DFT results

Within r2SCAN+rVV10, quasi-harmonic to first order, at constant pressure, with the electrons' part, if any, ScHg2Sn (P4/mmm, no. 123) is found to have a heat capacity at constant pressure at 300 K by r2SCAN of 103.6 J/(mol K).
Within r2SCAN+rVV10, quasi-harmonic to first order, at constant pressure, with the electrons' part, if any, Cd2SnSiAs4 (I-4, no. 82) is found to have a heat capacity at constant pressure at 300 K by r2SCAN of 186.4 J/(mol K).
Within r2SCAN, quasi-harmonic to first order, at constant pressure, with the electrons' part, if any, KNa4Ca4(AsO4)4F (I-4, no. 82) is found to have a heat capacity at constant pressure at 300 K by r2SCAN of 603 J/(mol K).
Within r2SCAN, quasi-harmonic to first order, at constant pressure, with the electrons' part, if any, MgGaAlO4 (P4122, no. 91) is found to have a heat capacity at constant pressure at 300 K by r2SCAN of 121.1 J/(mol K).
Sc3ZrB8 (P6/mmm, no. 191) was studied in r2SCAN, quasi-harmonic to first order, at constant pressure, with the electrons' part, if any, where its heat capacity at constant pressure at 300 K by r2SCAN equals 198 J/(mol K).
Within r2SCAN, quasi-harmonic to first order, at constant pressure, with the electrons' part, if any, MnCrSe2 (C2/m, no. 12) is found to have a heat capacity at constant pressure at 300 K by r2SCAN of 98.0 J/(mol K).
ScSnSbO6 (Cmmm, no. 65) was studied in r2SCAN, quasi-harmonic to first order, at constant pressure, with the electrons' part, if any, where its heat capacity at constant pressure at 300 K by r2SCAN equals 166.5 J/(mol K).
Zr6NiSb2 (P-62m, no. 189) was studied in r2SCAN, quasi-harmonic to first order, at constant pressure, with the electrons' part, if any, where its heat capacity at constant pressure at 300 K by r2SCAN equals 221.4 J/(mol K).
Within r2SCAN, quasi-harmonic to first order, at constant pressure, with the electrons' part, if any, PbCr4S8 (F-43m) is found to have a heat capacity at constant pressure at 300 K by r2SCAN of 295 J/(mol K).
Fe3AlH (Pm-3m, no. 221) was studied in r2SCAN, quasi-harmonic to first order, at constant pressure, with the electrons' part, if any, where its heat capacity at constant pressure at 300 K by r2SCAN equals 98.5 J/(mol K).
Within r2SCAN, quasi-harmonic to first order, at constant pressure, with the electrons' part, if any, alpha-MnS (Fm-3m, no. 225) is found to have a heat capacity at constant pressure at 300 K by r2SCAN of 47.8 J/(mol K). As measured, it has a heat capacity of 50 J/(mol K) (298.15 K, evaluated table of thermochemical data).
Within r2SCAN, quasi-harmonic to first order, at constant pressure, with the electrons' part, if any, VSe (P63/mmc, no. 194) is found to have a heat capacity at constant pressure at 300 K by r2SCAN of 47.4 J/(mol K).
Within r2SCAN, quasi-harmonic to first order, at constant pressure, with the electrons' part, if any, La3B2N4 (Immm) is found to have a heat capacity at constant pressure at 300 K by r2SCAN of 165.6 J/(mol K).
Within r2SCAN, quasi-harmonic to first order, at constant pressure, with the electrons' part, if any, La2Al2Pb3 (C2/m) is found to have a heat capacity at constant pressure at 300 K by r2SCAN of 175.7 J/(mol K).
YMgGa (P-62m, no. 189) was studied in r2SCAN, quasi-harmonic to first order, at constant pressure, with the electrons' part, if any, where its heat capacity at constant pressure at 300 K by r2SCAN equals 72.3 J/(mol K).
GdNiAl2 (Cmcm, no. 63) was studied in r2SCAN, quasi-harmonic to first order, at constant pressure, with the electrons' part, if any, where its heat capacity at constant pressure at 300 K by r2SCAN equals 93.2 J/(mol K).